Simulation summary

r2SCAN+rVV10 gives a random alloy of Bi1.75Ru0.25Te3 (R-3m) a volume of 33 Å³ per atom.
PET-OMAD-S (machine-learned potential) gives Ge9Sn5 (R3m, no. 160) a volume of 27 Å³ per atom.
DFT (r2SCAN) predicts that Sr3Cu2Se4 (P-1, no. 2) (nonmagnetic calculation) has a volume of 27 Å³ per atom.
r2SCAN+U predicts that La4Mn5Si4O22 (C2/m, no. 12) has a volume of 12 Å³ per atom.
r2SCAN+U gives ZnNiPuO6 (C2/c) a volume of 11 Å³ per atom.
Experimentally, SnS (Pnma) has a volume of 24.54 Å³/atom (diffraction). r2SCAN+rVV10 gives SnS (Amm2) a volume of 26 Å³ per atom.
hybrid DFT (HSE06) predicts that Au2Al (P-62m) has a volume of 17 Å³ per atom.
hybrid DFT (HSE06) predicts that MgCdZnSe3 (P63mc, no. 186) has a volume of 26 Å³ per atom.
r2SCAN+rVV10 predicts that AgInAsO5 (C2/m, no. 12) has a volume of 14 Å³ per atom.
DFT (r2SCAN) gives K3Dy2YO6 (C2/m, no. 12) a volume of 16 Å³ per atom.
DFT-PBEsol predicts that Mg3CaO4 (Pmmm, no. 47) has a volume of 11 Å³ per atom.
hybrid DFT (HSE06) gives SrPbHf2O6 (Imm2, no. 44) a volume of 14 Å³ per atom.
Experiment gives ZnGeAs2 (I-42d) at ambient pressure a volume of 22.40 Å³/atom (diffraction). MACE-MPA-0+D3(BJ) (machine-learned potential) gives chalcopyrite ZnGeAs2 (I-42d, no. 122) (pressure: 1 GPa) a volume of 22 Å³ per atom.
DFT (r2SCAN) predicts that Ni2AlSi (P63/mmc, no. 194) has a volume of 12 Å³ per atom.
DFT-PBEsol gives Sn2AsTeSe3 (C2) a volume of 28 Å³ per atom.
DFT (r2SCAN) gives Hf3Pd2Zn7 (R-3m, no. 166) a volume of 16 Å³ per atom.
DFT (r2SCAN) predicts that Rb3GaP2O8 (C2/m, no. 12) has a volume of 14 Å³ per atom.
In the lab, unstrained As (R-3m) shows a volume of 21.33 Å³/atom (78 K, diffraction). rVV10 predicts that gray As (uniaxial [1-100] strain of -1%) has a volume of 24 Å³ per atom.
PET-OMat-S (machine-learned potential) gives InNiF6 (R-3, no. 148) (uniaxial [0001] strain of +1.5%) a volume of 14 Å³ per atom.
As measured, Dy2O3 (Ia-3) has a volume of 15.01 Å³/atom (diffraction). revPBE+D3 gives Dy2O3 (Ia-3, no. 206) a volume of 15 Å³ per atom.
r2SCAN+U gives SrMn2(PO4)2 (R-3, no. 148) a volume of 12 Å³ per atom.
r2SCAN+rVV10 predicts that SiAsTe3 (R-3, no. 148) has a volume of 30 Å³ per atom.
DFT (r2SCAN) gives GaTaO4 (Cmmm, no. 65) a volume of 11 Å³ per atom.
PET-OMat-S (machine-learned potential) gives Co6AgAl2 (Fmmm, no. 69) a volume of 12 Å³ per atom.
Measurements on CaSnO3 (R-3) find a volume of 13.29 Å³/atom (diffraction). vdW-DF predicts that CaSnO3 (R-3, no. 148) has a volume of 14 Å³ per atom.
DFT (r2SCAN) predicts that ScHfTe3 (P3m1, no. 156) has a volume of 30 Å³ per atom.
DFT (r2SCAN) predicts that RbAmO2 (R-3m, no. 166) has a volume of 18 Å³ per atom.
DFT (r2SCAN) gives FrNb3O8 (Cmcm, no. 63) a volume of 17 Å³ per atom.
DFT (r2SCAN) gives Ca4Ni2CuC5 (C2/m, no. 12) a volume of 16 Å³ per atom.
hybrid DFT (HSE06) gives Ta2S5 (Cmmm, no. 65) a volume of 25 Å³ per atom.
DFT (r2SCAN) predicts that AmIrIn (P-62m) has a volume of 22 Å³ per atom.
Measurements on CaC2 (P-1) find a volume of 16.32 Å³/atom (diffraction). revPBE+D3 gives CaC2 (I4/mmm, no. 139) a volume of 16 Å³ per atom.